Computed values

Cl2Zn (Pna21) | HSE | calculated least direct gap: 5.64 eV
Li2O6SbTa (R3) | HSE | calculated least direct gap: 5.32 eV
defect stannite In2Se4Zn | HSE | calculated least direct gap: 1.81 eV [lab value: In2Se4Zn (I-42m): band gap = 1.82 eV (film, 293 K, optical absorption)]
BrFGe (P212121) | HSE | calculated least direct gap: 4.37 eV
Li2NiO8W2 (P-1) | r²SCAN | calculated least direct gap: 2.77 eV
BGeInO5 (C2/c) | HSE | calculated least direct gap: 4.55 eV
Lu3NO3 (Cmcm) | HSE | calculated least direct gap: 2.92 eV
BaFMgSb (P4/nmm) | HSE | calculated least direct gap: 1.75 eV
CLiNO (R3m) | r²SCAN | calculated least direct gap: 5.52 eV
zircon-type CaCrO4 | r2SCANh | calculated least direct gap: 3.48 eV | density: 3.19 g/cm³ [lab value: density = 3.12 g/cm³]
YMgCCl (P-3m1) | HSE06+D3 | calculated least direct gap: 2.86 eV | density: 3.74 g/cm³ | energy above competing phases: 38 meV/atom
B2InO6Tl (R-3) | HSE | calculated least direct gap: 3.81 eV
F7Lu2Rb (Cmmm) | HSE | calculated least direct gap: 8.72 eV
Ga2SrTe4 (I422) | HSE | calculated least direct gap: 1.32 eV [lab value: Ga2SrTe4 (I4/mcm): band gap = 0.93 eV (powder, 295 K, diffuse reflectance)]
Tl2PtF6 (P-3m1) | HSE | calculated least direct gap: 4.12 eV
YSn2TaO6 (Fm-3m) | HSE | calculated least direct gap: 2.64 eV